First-principles data

formula	space group	system	method	remark	result	experimental value
TiWRuAl	F-43m	-	r²SCAN	-	density of states within about 0.2 eV of the Fermi level 1.207 states/eV per atom; mean Fermi velocity 3.011 10⁵ m/s	-
CdAs2	I4122	at 1 GPa	GGA-PBEsol	-	change in volume -2.130 %	-
TaNbC2	P4/mmm	-	GGA-PBEsol	-	bulk modulus 333 GPa	-
calcium iridium arsenide Ca4Ir7As6	Im-3m	-	GGA-PBEsol	-	mean linear thermal expansion at 300 K in the full quasi-harmonic approximation by PBEsol 11.1 10⁻⁶/K; share of the other modes' expansion at 300 K that stiffening modes cancel, by PBEsol 0.0 %	-
gadolinium carbide GdC6	P6/mmm	-	r²SCAN	-	net magnetic moment 0.00 μB per atom	-
half-Heusler HfNiSn	-	+3.6% biaxial strain parallel to (001), zero out-of-plane strain	HSE	-	calculated band gap 0.27 eV	HfNiSn (half-Heusler, F-43m): band gap 0.22 eV (approximate, undoped)
2H-ScCuO2	-	-	GGA-PBEsol	without LO-TO splitting	highest zone-center phonon frequency 740 cm⁻¹	-
Mg2ZnN2	I4/mmm	-	HSE	-	calculated least direct gap 1.43 eV	-
hcp Ag	-	-	GGA-PBEsol	-	lowest optical phonon at the zone centre (negative if imaginary) 73.00 cm⁻¹; resistivity from phonons at 300 K (in the basal plane) 2.055 μΩ cm; resistivity from phonons at 300 K (along c) 1.915 μΩ cm; electron-phonon coupling constant λ 0.146; electrons' mean free path at 300 K 43.65 nm	Ag (Fm-3m): electron–phonon coupling constant 0.1 (empirical, from tunnelling, Tc and specific heat); Ag (fcc, Fm-3m): resistivity 1.62 μΩ cm (293 K)
Li3(N3)Br2	C2/m	-	r²SCAN	-	electronic permittivity 3.03; lowest optical vibration 73 cm⁻¹; highest vibration at Γ, with the longitudinal shift 2228 cm⁻¹; frequency of Li in step with its own copies 239 cm⁻¹	-
Fe3(H2PO4)(PO4)(OH)5·H2O	Cm	-	r2SCAN+rVV10	-	net magnetic moment 0.00 μB per atom	-
Mg-Ga-Pb compound Mg5Ga2Pb	I4/mcm	-	GGA-PBEsol	-	mean linear thermal expansion at 300 K in the full quasi-harmonic approximation by PBEsol 22.8 10⁻⁶/K; share of the other modes' expansion at 300 K that stiffening modes cancel, by PBEsol 0.0 %; adiabatic warming under pressure at 300 K by PBEsol 9.9 K/GPa	-
AgIn	P3m1	-	r²SCAN	doubtful	density of states within about 0.2 eV of the Fermi level 0.310 states/eV per atom; mean Fermi velocity 10.75 10⁵ m/s	-
LaRhSe	F-43m	-	r2SCAN+rVV10	-	lowest optical vibration at Γ 72 cm⁻¹; top vibration frequency 182 cm⁻¹	-
Ca(SCN)2	C2/m	-	r2SCAN+rVV10	-	formation energy -0.52 eV per atom	-
calcium tungsten molybdenum oxide Ca2WMoO8	C2	uniaxial ε_[010] = -3.6%, ε⊥ = 0	GGA-PBE	doubtful	mean electron effective mass 5.09 electron masses	-
sodium iron selenide NaFeSe2	I-42d	-	r2SCAN+rVV10	-	largest atomic moment 3.47 μB; magnetisation 0.00 T; lead of parallel spins over the best other order -456 meV per magnetic atom	-
TlSe-type InGaTe2	-	-	rev-vdW-DF2	-	density 6.10 g/cm³; energy above competing phases 17 meV/atom; states at Fermi level 0.09 per eV per atom	-
lanthanum magnesium tin hydride LaMgSnH	P-6m2	-	r2SCAN with independent particles and G0W0's gap, where absorption reaches 1 per μm	-	photon energy at which absorption reaches 1 per μm 1.27 eV	-
Ir-Pd compound IrPd	P4/mmm	-	revPBE	-	density of states within about 0.4 eV of the Fermi level 1.396 states/eV per atom; energy of mixing from Pd and Ir in the Fm-3m structure 198.9 meV/atom	-
aluminum boride AlB2	P6/mmm	-	r²SCAN	-	density 3.18 g/cm³; energy above competing phases 18 meV/atom; cohesive energy 5.37 eV/atom; states at Fermi level 0.12 per eV per atom	density 3.19 g/cm³ (298 K)
calcium copper silicide CaCu2Si2	I4/mmm	-	r²SCAN	-	volume 16.1 Å³ per atom	volume 16.32 Å³/atom (diffraction)
GaAlN2	Pmc21	Hg substituting for Ga, 1 in 8	MACE-MPA-0 (machine-learned potential)	-	substitution energy 4.65 eV	-
AuSb2	Pa-3	at 2 GPa	GGA-PBEsol	-	calculated band gap 0.00 eV	AuSb2 (Pa-3) at ambient pressure: band gap 0 eV (a metal, no gap)